crystal; symmetry; system; experiment; theory; calculated band gap [eV]
B2 KCl; Pm-3m; -; KCl (Fm-3m): band gap 8.5 eV; GW (G0W0 from r2SCAN); 8.31
ScAlB2N4; P3m1; on the lattice of GaAlB2N4; -; DFT-LDA; 1.81
rock salt strontium selenide; -; +3% biaxial strain in the (001) plane, other dimensions held; unstrained SrSe (NaCl type, Fm-3m): band gap 3.81 eV (single crystal, 2 K, indirect, X conduction band to Gamma valence band); GGA-PBEsol; 2.11
mercury(II) bromide; #166; on the lattice of CdBr2; unstrained HgBr2 (Cmc21): band gap 3.3 eV; DFT-LDA; 1.46
BaLaGaO4; #107; -3% uniaxial strain along [001]; -; HSE06@PBE; 4.93
ZnHfSb2; #160; -; -; HSE06@PBE; 0.78
Ca3AlSb3; #62; -; band gap 0.65 eV; HSE06 hybrid DFT; 0.77
zinc blende beryllium selenide; #216; at 20 GPa; BeSe (F-43m) at ambient pressure: band gap 4.2 eV; GGA-PBEsol; 1.99
YHgP3O9; #188; -; -; DD-r2SCANH with spin-orbit coupling; 6.77
hafnium nitride chloride; #166; -; band gap 3.5 eV (β, indirect, approximate); r2SCAN+rVV10; 2.46
Sr2ZnO2Cl2; #139; -; band gap 3.66 eV (powder, 295 K, diffuse reflectance); DD-r2SCANH with spin-orbit coupling; 4.87
GaGeSe; #166; -; -; HSE06 hybrid DFT; 0.85
K2Mn5Cl12; #12; -; -; r2SCAN+U+rVV10; 3.73
silicon dioxide; #166; -; SiO2 (quartz, P3121): band gap 9.0 eV (approximate); r2SCAN+rVV10; 5.75
Re3B; C2/m; -; Re3B (Cmcm): band gap 0 eV (a metal, no gap); r2SCAN meta-GGA; 0.00
β-lead(IV) oxide; #136; at 6 GPa; PbO2 (β, P42/mnm) at ambient pressure: optical gap 1.7 eV; LAK; 0.00
MnScF6; P4/m; -; -; r2SCAN+U; 1.00
YbGaAl; P63mc; -; -; BEEF-vdW; 0.00
AuAlGeSe4; #82; -; -; HSE06 hybrid DFT; 1.95
Sr2GaSbO6; #148; -; Sr2GaSbO6 (I4/m): band gap 3.52 eV (powder, 295 K, diffuse reflectance); HSE06 hybrid DFT; 3.34
PbPdF4; I4/mcm; -; -; HSE06 hybrid DFT; 3.05
NH3OF4; #146; -; -; HSE06 hybrid DFT; 5.35
HfZrGe2O8; #82; +1.5% biaxial strain in the (001) plane; -; GGA-PBEsol; 3.86
magnesium germanium nitride; #156; +0.8% biaxial strain in the (0001) plane; MgGeN2 (Pna21): band gap 4.28 eV (film, optical transmittance); GW (G0W0 from PBEsol); 1.16
Sn2Pt2S7Se; #8; -; -; revPBE; 0.80
ZrPtH; Cmcm; -; -; r2SCAN meta-GGA; 0.00
half-Heusler lithium zinc arsenide; -; at 16 GPa; LiZnAs (F-43m) at ambient pressure: band gap 1.5 eV (direct); r2SCAN+rVV10; 1.05
Li2CuSb; #216; -; -; rVV10; 0.47
rock-salt CaS; Fm-3m; +4.5% shear strain between [110] and [001]; unstrained CaS (NaCl type, Fm-3m): band gap 4.43 eV (single crystal, 2 K, indirect, X conduction band to Γ valence band); GW (G0W0 from PBE); 4.05
Zr3Rh2IrBi3; P3m1; start: r²SCAN; -; GW (G0W0 from r2SCAN); 1.27
indium(III) phosphide; -; +1% uniaxial strain along [111]; unstrained InP (zincblende, F-43m): band gap 1.34 eV (300 K, direct); GW (G0W0 from PBE); 1.13
2H-elemental silver; -; -; Ag (Fm-3m): band gap 0 eV (a metal, no gap); MS2; 0.00